formula & space group & case & method & remark & computed VBM–CBM gap [eV] & measured \\
\hline
MgZn2Te3 & P3m1 & (11-20) surface, 4.4 Å film & r²SCAN+rVV10 & - & 3.00 & - \\
Li1 S7 Si1 Sm3 & P6_3 & - & hybrid DFT (HSE06) & 4f levels left out & 2.82 & - \\
MgCN2 & R-3m & - & hybrid DFT (HSE06) & - & 5.15 & - \\
K2NaRhF6 & Fm-3m & - & GW (G₀W₀@PBE) & - & 5.86 & - \\
beta-HgS & - & - & HSE06+D3 & - & 0.43 & HgS (F-43m): optical gap 0.54 eV (film, absorption edge from transmission and reflection) \\
Na5 O16 Pr1 W4 & I4_1/a & non-spin-polarized & DFT (r2SCAN) & 4f levels left out & 4.72 & - \\
Cl1 N1 Sr2 & R-3m & - & DFT-LDA & - & 1.66 & - \\
Hg1 Te1 Th1 & P4/nmm & - & hybrid DFT (HSE06) & - & 0.00 & - \\